{"compound": "orthorhombic MoP2", "space_group": "Cmc2_1", "measured": "resistivity 25.78 μΩ cm (orthorhombic Cmc21, single crystal, 300 K, four-probe resistivity)", "method": "PBEsol", "phonon-limited resistivity at 300 K [μΩ cm]": 41.1}
{"compound": "rhombohedral Li3Al2", "space_group": "R-3m", "method": "r2SCAN", "phonon-limited resistivity at 300 K [μΩ cm]": 10.5}
{"compound": "D022 NbAl3", "method": "PBEsol", "remark": "doubtful", "phonon-limited resistivity at 300 K [μΩ cm]": 21.2}
{"compound": "cubic YB6", "space_group": "Pm-3m", "system": "pressurized to 10 GPa", "measured": "YB6 (Pm-3m) at ambient pressure: resistivity 40.5 μΩ cm (polycrystal, 295 K)", "method": "PBEsol", "phonon-limited resistivity at 300 K [μΩ cm]": 30.8}
{"compound": "AlB2-type TaB2", "space_group": "P6/mmm", "system": "pressurized to 2 GPa", "measured": "TaB2 (P6/mmm) at ambient pressure: resistivity 14 μΩ cm", "method": "r2SCAN", "phonon-limited resistivity at 300 K [μΩ cm]": 11.0}
{"compound": "ScAuGe", "space_group": "P63mc", "system": "+1% biaxial strain in the (0001) plane, other dimensions held", "measured": "unstrained ScAuGe (P63mc): resistivity 60 μΩ cm (polycrystal, 300 K)", "method": "PBEsol", "remark": "doubtful", "phonon-limited resistivity at 300 K [μΩ cm]": 60.5}
{"compound": "fluorite-type LaH2", "system": "under biaxial strain of +2% in the (001) plane", "measured": "unstrained LaH2 (Fm-3m): resistivity 30 μΩ cm (295 K)", "method": "r2SCAN", "phonon-limited resistivity at 300 K [μΩ cm]": 23.0}
{"compound": "famatinite Cu3SbS4", "space_group": "I-42m", "system": "pressurized to 12 GPa", "method": "PBEsol", "remark": "doubtful", "phonon-limited resistivity at 300 K [μΩ cm]": 133.1}
{"compound": "B2 ScAg", "space_group": "Pm-3m", "system": "at 5 GPa", "method": "r2SCAN", "phonon-limited resistivity at 300 K [μΩ cm]": 17.7}
{"compound": "cubic ZrN", "system": "-3% biaxial strain in (001), no Poisson relaxation", "measured": "unstrained ZrN (cubic, Fm-3m): resistivity 21.1 μΩ cm", "method": "PBEsol", "phonon-limited resistivity at 300 K [μΩ cm]": 8.9}
{"compound": "tetragonal ordered Ta0.5Nb0.5C", "space_group": "P-4m2", "method": "PBEsol", "phonon-limited resistivity at 300 K [μΩ cm]": 20.6}
{"compound": "B2 PdCu", "space_group": "Pm-3m", "measured": "resistivity 5.48 μΩ cm (polycrystal, 295 K, resistometry)", "method": "r2SCAN", "phonon-limited resistivity at 300 K [μΩ cm]": 3.7}
{"compound": "tetragonal BaMg2PbSn", "space_group": "P4/nmm", "method": "PBEsol", "phonon-limited resistivity at 300 K [μΩ cm]": 21.1}
{"compound": "hexagonal PdBi", "space_group": "P6_3/mmc", "method": "r2SCAN", "phonon-limited resistivity at 300 K [μΩ cm]": 11.2}
{"compound": "orthorhombic Pd2PtCdTl2", "space_group": "Cmmm", "method": "PBEsol", "phonon-limited resistivity at 300 K [μΩ cm]": 11.5}
{"compound": "tetragonal ordered W0.5Mo0.5GeSi", "space_group": "P4/mmm", "method": "PBEsol", "phonon-limited resistivity at 300 K [μΩ cm]": 17.5}
{"compound": "cubic Mo", "space_group": "Im-3m", "system": "pressurized to 2.5 GPa", "measured": "Mo (bcc, Im-3m) at ambient pressure: resistivity 5 μΩ cm (298 K)", "method": "PBEsol", "phonon-limited resistivity at 300 K [μΩ cm]": 5.1}
{"compound": "hexagonal W2MoC3", "space_group": "P-6m2", "method": "PBEsol", "phonon-limited resistivity at 300 K [μΩ cm]": 10.0}
{"compound": "AuIn", "space_group": "P63/mmc", "method": "r2SCAN", "phonon-limited resistivity at 300 K [μΩ cm]": 11.4}
{"compound": "γ-TiAl", "measured": "TiAl (phase not stated): resistivity 48.5 μΩ cm (fused sample)", "method": "r2SCAN", "phonon-limited resistivity at 300 K [μΩ cm]": 17.1}
{"compound": "rhombohedral ordered Zr0.5Ti0.5Ge", "space_group": "R-3m", "method": "PBEsol", "phonon-limited resistivity at 300 K [μΩ cm]": 42.4}
{"compound": "fluorite-type AuIn2", "system": "under biaxial strain of +1% in the (111) plane", "measured": "unstrained AuIn2 (Fm-3m): resistivity 6.3 μΩ cm (273 K)", "method": "r2SCAN", "phonon-limited resistivity at 300 K [μΩ cm]": 8.3}
{"compound": "hexagonal YPd2Al", "space_group": "P6_3/mmc", "method": "r2SCAN", "phonon-limited resistivity at 300 K [μΩ cm]": 16.6}
{"compound": "BaAlSi", "space_group": "P-6m2", "method": "r2SCAN", "phonon-limited resistivity at 300 K [μΩ cm]": 76.7}
{"compound": "Ti2GaC MAX phase", "space_group": "P63/mmc", "system": "on the lattice of Ti2AlC", "method": "PBEsol", "phonon-limited resistivity at 300 K [μΩ cm]": 14.2}
{"compound": "hexagonal Mg3N", "space_group": "P6_322", "method": "PBEsol", "phonon-limited resistivity at 300 K [μΩ cm]": 61.6}
{"compound": "Au", "space_group": "Fm-3m", "system": "+1% biaxial strain in the (001) plane", "measured": "unstrained Au (Fm-3m): resistivity 2.4 μΩ cm (bulk value)", "method": "PBEsol", "phonon-limited resistivity at 300 K [μΩ cm]": 2.4}
{"compound": "tetragonal MgPd5Se", "space_group": "P4/mmm", "method": "PBEsol", "phonon-limited resistivity at 300 K [μΩ cm]": 23.7}
{"compound": "NaCl-type LaS", "system": "under biaxial strain of -1.6% in the (001) plane", "measured": "unstrained LaS (NaCl type, Fm-3m): resistivity 30 μΩ cm", "method": "PBEsol", "phonon-limited resistivity at 300 K [μΩ cm]": 13.2}
{"compound": "LuNi2 Laves phase", "method": "r2SCAN", "phonon-limited resistivity at 300 K [μΩ cm]": 21.9}
{"compound": "C54-TiSi2", "system": "pressurized to 2 GPa", "measured": "TiSi2 (C54, Fddd) at ambient pressure: resistivity 15 μΩ cm (approximate)", "method": "PBEsol", "phonon-limited resistivity at 300 K [μΩ cm]": 10.4}
{"compound": "monoclinic CoAl5", "space_group": "P2/m", "method": "PBEsol", "phonon-limited resistivity at 300 K [μΩ cm]": 11.6}